Formula, Space group, System, Theory, Remark, Result, experiment
ordered Ni3Ge0.75Si0.25, "P4/mmm, tetragonal", -, r²SCAN, "metallic, and in good metals electrons carry most of the heat", B/G ratio 2.20; compressional wave velocity 6.25 km/s; transverse speed of sound 3.32 km/s; Debye sound velocity vD 3.71 km/s; Debye temperature 499 K; minimal lattice thermal conductivity (k_min) 1.5 W/m-K, -
AuPd2Zr, "I4/mmm, tetragonal", -, PBEsol, -, ΔEf -0.76 eV per atom, -
LaAgTeS, R-3m, -, r2SCAN+rVV10, -, zz component of the Te electric-field-gradient tensor in its principal axis system 1.28 ×10²¹ V/m²; electric field gradient asymmetry η at the tellurium nucleus 0.00; zz component of the S electric-field-gradient tensor in its principal axis system -0.55 ×10²¹ V/m²; electric field gradient asymmetry η at the sulfur nucleus 0.00; magnitude of the S quadrupole coupling constant 0.922 MHz; highest NQR transition frequency for S 0.461 MHz, -
Rb2S8SnU3, "R3m, rhombohedral", -, r2SCAN+rVV10, -, total magnetic moment per atom 0.43 μB/atom, -
ZrO2, P42/nmc, Rh on Zr's site, r2SCAN with HSE06 band edges, further charges may be stable, no. of unpaired electrons for defect charge +1 2; no. of unpaired electrons for defect charge 0 1; no. of unpaired electrons for defect charge -1 0.00; no. of unpaired electrons for defect charge -3 0.00, -
GeMgN2, "I-42d, tetragonal", -, r²SCAN, -, theoretical electronic band gap 3.16 eV, "GeMgN2 (Pna21): band gap 4.28 eV (film, optical transmittance)"
ordered Hg0.375Cd0.625S, "R3m, rhombohedral", -, PBEsol, -, elastic stiffness constant C33 94.22 GPa; elastic stiffness constant C44 14.60 GPa; Poisson's ratio (Hill) 0.373; aggregate compressional wave velocity VP 3.761 km/s; transverse elastic wave velocity in the polycrystal 1.693 km/s; Debye temperature derived from elastic moduli 194.6 K, -
CrTiV14, "Cmmm, orthorhombic", -, r²SCAN, -, total magnetic moment per atom 0.15 μB/atom, -